| formula | symmetry | case | method | remark | highest zone-center phonon [cm⁻¹] | experiment |
|---|---|---|---|---|---|---|
| Sr2Te2S5 | P-1, triclinic | - | r²SCAN+rVV10 | has imaginary modes; without LO-TO splitting | 347 | - |
| Al4AsS3 | I4/mmm, tetragonal | - | optPBE-vdW | without LO-TO splitting | 265 | - |
| BiGaF6 | R-3, rhombohedral | +0.5% biaxial strain in the (11-20) plane | PET-OMAD-S (machine-learned potential) | without LO-TO splitting | 575 | - |
| Na2WO4 | I-42m, tetragonal | - | HSE06 | without LO-TO splitting | 962 | Na2WO4 (cubic spinel, Fd-3m): highest zone-centre phonon = 925 cm⁻¹ (powder, 300 K, Raman spectroscopy) |
| La2Ir3Ge | R-3m, rhombohedral | - | HSE06 | without LO-TO splitting | 221 | - |
| InGa3P4 | Pmm2, orthorhombic | - | r²SCAN | without LO-TO splitting | 383 | - |
| Tl2Nb3Br9 | C2/m | - | r²SCAN+rVV10 | without LO-TO splitting | 290 | - |
| MgSbAsO6 | P-31c, trigonal | - | r²SCAN | without LO-TO splitting | 739 | - |
| CaZnO2 | R-3m | - | PBEsol | without LO-TO splitting | 761 | - |
| ilmenite MnIrO3 | - | - | PBEsol | not the ground state; without LO-TO splitting | 571 | - |
| Ba3HfZr2O9 | P-3m1, trigonal | +3.38% shear strain between [0001] and [11-20] | r²SCAN | without LO-TO splitting | 794 | - |
| Mg3BN3 | P4/mmm | - | PBEsol | without LO-TO splitting | 1744 | - |
| Ba3BeN2O | P4/mmm, tetragonal | - | PBEsol | without LO-TO splitting | 1179 | - |
| C4H12F4O2Se2Sn2 | P-1 | at 1 GPa | rVV10 | without LO-TO splitting | 3094 | - |
| CaAuZn2Pb | I4mm, tetragonal | - | PBEsol | without LO-TO splitting | 160 | - |
| Hf2Ni2GaBi | P-4m2, tetragonal | - | PBEsol | without LO-TO splitting | 233 | - |
| MnFePtNi5 | Amm2, orthorhombic | - | PBEsol | without LO-TO splitting | 284 | - |
| Na2CsNbO4 | I-42m, tetragonal | -3% biaxial strain in the (001) plane, other dimensions held | r²SCAN | without LO-TO splitting | 825 | - |
| Heusler Co2FeSi | - | -1.2% uniaxial strain along [001] | HSE06 | without LO-TO splitting | 329 | - |
| B2 CoAl | Pm-3m, cubic | +3% shear strain between [001] and [110] | MEAM (force field) | without LO-TO splitting | 330 | - |
| SnZnS2 | P63mc | - | optB88-vdW | without LO-TO splitting | 343 | - |
| CuPbF6 | R-3, rhombohedral | - | PBEsol | without LO-TO splitting | 463 | - |
| Ca5Ge2P6 | Pbam, orthorhombic | - | r²SCAN | without LO-TO splitting | 366 | - |
| Co2PdSn4 | R-3m, rhombohedral | +0.75% biaxial strain in the (0001) plane | r²SCAN | without LO-TO splitting | 207 | - |
| NpFe2Si2 | I4/mmm | +1.5% biaxial strain in the (001) plane | PBEsol | without LO-TO splitting | 426 | - |
| Ca3Zr3WN8 | R-3m, rhombohedral | - | r²SCAN | has imaginary modes; without LO-TO splitting | 699 | - |
| Be2Zn3CdSe2Te4 | C2 | +1% uniaxial strain along [100] | PET-OMat-S (machine-learned potential) | without LO-TO splitting | 449 | - |
| Ba3CaTe4 | Cmmm, orthorhombic | +1% biaxial strain in the (001) plane | PBEsol | without LO-TO splitting | 154 | - |
| CaLa2PtO6 | P21/c | - | r²SCAN | without LO-TO splitting | 644 | - |
| NaO | P63/mmc | at 3 GPa | PBEsol | without LO-TO splitting | 794 | NaO (P-62m) at ambient pressure: highest zone-centre phonon = 794 cm⁻¹ (powder, Raman) |
| In4GaAl3As8 | P-4m2, tetragonal | - | PBEsol | without LO-TO splitting | 360 | - |
| PdNiSi | P4/nmm, tetragonal | - | PBEsol | without LO-TO splitting | 438 | - |